First-principles data

1. rutile-type SiO₂: GGA-PBEsol mean linear thermal expansion coefficient at 300 K 4.184 10⁻⁶/K, mean Grüneisen parameter at 300 K 1.219, heat capacity at constant pressure at 300 K 42.33 J/(mol K), entropy at 298.15 K 24.723 J/(mol K) [experiment: linear thermal expansion coefficient = 7.8 10⁻⁶/K (stishovite, along a, 300 K), Grüneisen parameter = 1.2 (stishovite), heat capacity = 42.3 J/(mol K) (stishovite), standard entropy = 6.13 cal/(mol K) (stishovite, 298 K)]
2. scheelite-type YVO₄: GGA-PBEsol mean linear thermal expansion coefficient at 300 K 6.537 10⁻⁶/K, mean Grüneisen parameter at 300 K 1.137, heat capacity at constant pressure at 300 K 112.20 J/(mol K), entropy at 298.15 K 109.14 J/(mol K) [experiment: YVO4 (I41/amd): linear thermal expansion coefficient = 7.3 10⁻⁶/K; YVO4 (zircon, I41/amd): heat capacity = 115 J/(mol K) (298 K)]
3. half-Heusler ScPtSb (F-43m): GGA-PBEsol mean linear thermal expansion coefficient at 300 K 8.584 10⁻⁶/K, mean Grüneisen parameter at 300 K 1.736, heat capacity at constant pressure at 300 K 71.67 J/(mol K), entropy at 298.15 K 103.14 J/(mol K)
4. zinc-blende TiN: GGA-PBEsol mean linear thermal expansion coefficient at 300 K 3.312 10⁻⁶/K, mean Grüneisen parameter at 300 K 0.816, heat capacity at constant pressure at 300 K 37.42 J/(mol K), entropy at 298.15 K 33.00 J/(mol K) [experiment: TiN (Fm-3m): linear thermal expansion coefficient = 9.5 10⁻⁶/K (298 K, CVD coating material), heat capacity = 8.9 cal/(mol K) (298 K), standard entropy = 7.24 cal/(mol K) (S(298.15 K) - S(0 K))]
5. TeSe₅ (C2, #5): PET-OMAD-S (machine-learned potential) mean linear thermal expansion coefficient at 300 K 24.20 10⁻⁶/K, mean Grüneisen parameter at 300 K 1.255, heat capacity at constant pressure at 300 K 148.56 J/(mol K), entropy at 298.15 K 246.66 J/(mol K)
6. FeSi (Pm-3m, #221), pressurized to 12 GPa: r²SCAN mean linear thermal expansion coefficient at 300 K 6.559 10⁻⁶/K, mean Grüneisen parameter at 300 K 1.870, heat capacity at constant pressure at 300 K 40.68 J/(mol K), entropy at 298.15 K 33.60 J/(mol K) [experiment: FeSi (P213) at ambient pressure: linear thermal expansion coefficient = 13 10⁻⁶/K (298 K), heat capacity = 49.2 J/(mol K) (298 K), standard entropy = 11 cal/(mol K) (298 K)]
7. KYTe₂ (R-3m, #166): GGA-PBEsol mean linear thermal expansion coefficient at 300 K 17.86 10⁻⁶/K, mean Grüneisen parameter at 300 K 1.365, heat capacity at constant pressure at 300 K 99.60 J/(mol K), entropy at 298.15 K 176.60 J/(mol K)
8. SrHg (Pm-3m, #221): PET-OMAD-S (machine-learned potential) mean linear thermal expansion coefficient at 300 K 25.34 10⁻⁶/K, mean Grüneisen parameter at 300 K 1.747, heat capacity at constant pressure at 300 K 51.30 J/(mol K), entropy at 298.15 K 108.36 J/(mol K)
9. Sc₂RuIr (P4/mmm, #123): GGA-PBEsol mean linear thermal expansion coefficient at 300 K 8.252 10⁻⁶/K, mean Grüneisen parameter at 300 K 1.746, heat capacity at constant pressure at 300 K 95.28 J/(mol K), entropy at 298.15 K 123.84 J/(mol K)
10. CdAs₂ (I4₁22, #98): r²SCAN mean linear thermal expansion coefficient at 300 K 9.213 10⁻⁶/K, mean Grüneisen parameter at 300 K 0.780, heat capacity at constant pressure at 300 K 71.79 J/(mol K), entropy at 298.15 K 117.15 J/(mol K)
11. B2 NiAl (Pm-3m, #221): GGA-PBEsol mean linear thermal expansion coefficient at 300 K 11.72 10⁻⁶/K, mean Grüneisen parameter at 300 K 1.919, heat capacity at constant pressure at 300 K 45.88 J/(mol K), entropy at 298.15 K 51.30 J/(mol K) [experiment: linear thermal expansion coefficient = 14.8 10⁻⁶/K (mean up to 800 C), heat capacity = 45.9 J/(mol K) (300 K), standard entropy = 54.1 J/(mol K) (cubic, 298 K)]
12. A15 Nb₃Rh: GGA-PBEsol mean linear thermal expansion coefficient at 300 K 5.675 10⁻⁶/K, mean Grüneisen parameter at 300 K 1.550, heat capacity at constant pressure at 300 K 97.60 J/(mol K), entropy at 298.15 K 133.24 J/(mol K)
13. CsI (Fm-3m): LDA mean linear thermal expansion coefficient at 300 K 29.25 10⁻⁶/K, heat capacity at constant pressure at 300 K 51.50 J/(mol K), entropy at 298.15 K 121.04 J/(mol K) [experiment: CsI (CsCl type, Pm-3m): linear thermal expansion coefficient = 48 10⁻⁶/K (single crystal); CsI (Pm-3m): heat capacity = 52 J/(mol K) (300 K), standard entropy = 123.05 J/(mol K) (298.15 K)]
14. gamma-CuI (F-43m, #216), pressurized to 0.5 GPa: PET-OMAD-S (machine-learned potential) mean linear thermal expansion coefficient at 300 K 11.32 10⁻⁶/K, mean Grüneisen parameter at 300 K 1.133, heat capacity at constant pressure at 300 K 49.08 J/(mol K), entropy at 298.15 K 89.24 J/(mol K) [experiment: CuI (F-43m) at ambient pressure: linear thermal expansion coefficient = 19.2 10⁻⁶/K, heat capacity = 54.1 J/(mol K) (298 K), standard entropy = 96.7 J/(mol K) (298 K)]
15. pyrite-type MgTe₂: GGA-PBEsol mean linear thermal expansion coefficient at 300 K 13.15 10⁻⁶/K, mean Grüneisen parameter at 300 K 1.208, heat capacity at constant pressure at 300 K 72.75 J/(mol K), entropy at 298.15 K 121.95 J/(mol K)
16. Cu₂GaBSe₄ (I-4, #82): r²SCAN mean linear thermal expansion coefficient at 300 K 9.500 10⁻⁶/K, mean Grüneisen parameter at 300 K 1.194, heat capacity at constant pressure at 300 K 181.60 J/(mol K), entropy at 298.15 K 253.92 J/(mol K)
17. Ca₃Mg (P6₃/mmc, #194): GGA-PBEsol mean linear thermal expansion coefficient at 300 K 22.37 10⁻⁶/K, mean Grüneisen parameter at 300 K 1.186, heat capacity at constant pressure at 300 K 102.44 J/(mol K), entropy at 298.15 K 164.36 J/(mol K)
18. cubic ScN: LDA mean linear thermal expansion coefficient at 300 K 7.045 10⁻⁶/K, mean Grüneisen parameter at 300 K 1.704, heat capacity at constant pressure at 300 K 37.56 J/(mol K), entropy at 298.15 K 28.72 J/(mol K) [experiment: linear thermal expansion coefficient = 8.4 10⁻⁶/K (face-centred cubic, 293 to 1343 K), heat capacity = 37 J/(mol K), standard entropy = 29.7 J/(mol K) (298.15 K)]
19. In₂BiSb (P-4m2, #115): PET-OMAD-S (machine-learned potential) mean linear thermal expansion coefficient at 300 K 6.147 10⁻⁶/K, mean Grüneisen parameter at 300 K 0.609, heat capacity at constant pressure at 300 K 97.56 J/(mol K), entropy at 298.15 K 188.52 J/(mol K)
20. chalcopyrite CuGaS₂ (I-42d, #122): GGA-PBEsol mean linear thermal expansion coefficient at 300 K 7.553 10⁻⁶/K, mean Grüneisen parameter at 300 K 0.972, heat capacity at constant pressure at 300 K 90.12 J/(mol K), entropy at 298.15 K 117.52 J/(mol K) [experiment: linear thermal expansion coefficient = 8 10⁻⁶/K (chalcopyrite, 295 K, X-ray diffraction), heat capacity = 89.2 J/(mol K) (single crystal)]
21. Co₂Si₃Ge (Pn-3m, #224): GGA-PBEsol mean linear thermal expansion coefficient at 300 K 9.436 10⁻⁶/K, mean Grüneisen parameter at 300 K 1.838, heat capacity at constant pressure at 300 K 134.10 J/(mol K), entropy at 298.15 K 138.84 J/(mol K)
22. chalcopyrite AgAlS₂: r²SCAN mean linear thermal expansion coefficient at 300 K 6.195 10⁻⁶/K, mean Grüneisen parameter at 300 K 0.766, heat capacity at constant pressure at 300 K 87.88 J/(mol K), entropy at 298.15 K 124.84 J/(mol K)
23. zinc-blende GaSb, pressurized to 2 GPa: GGA-PBEsol mean linear thermal expansion coefficient at 300 K 4.554 10⁻⁶/K, mean Grüneisen parameter at 300 K 0.589, heat capacity at constant pressure at 300 K 47.48 J/(mol K), entropy at 298.15 K 76.32 J/(mol K) [experiment: GaSb (F-43m) at ambient pressure: Grüneisen parameter = 0.75 (high-temperature value, thermal expansion), standard entropy = 18.48 cal/(mol K) (298 K); GaSb (zincblende, F-43m) at ambient pressure: linear thermal expansion coefficient = 6.9 10⁻⁶/K (300 K), heat capacity = 48.6 J/(mol K) (single crystal, 298 K)]
24. VW₂N₃ (P-62c, #190): r²SCAN mean linear thermal expansion coefficient at 300 K 5.321 10⁻⁶/K, mean Grüneisen parameter at 300 K 1.878, heat capacity at constant pressure at 300 K 116.46 J/(mol K), entropy at 298.15 K 104.52 J/(mol K)